[r2SCAN with HSE06 band edges] baddeleyite-type NbON, nitrogen antisite on the oxygen site (remark: further charges may be stable): acceptor ionization energy (0/-1) = 0.85 eV, acceptor level (0/-1) below E_c = 1.92 eV
[r2SCAN+SOC] Nb3In [Pm-3n]: theoretical electronic band gap = 0.00 eV; vs measured: band gap = 0 eV (a metal, no gap)
[r2SCAN+rVV10] Na4MgSi2Te6 [C2]: volume = 29.0 Å³ per atom
[r2SCAN] Mg2CoRh5B2 [P4/mbm], (100) surface, ending in Mg over Rh: work function φ = 4.18 eV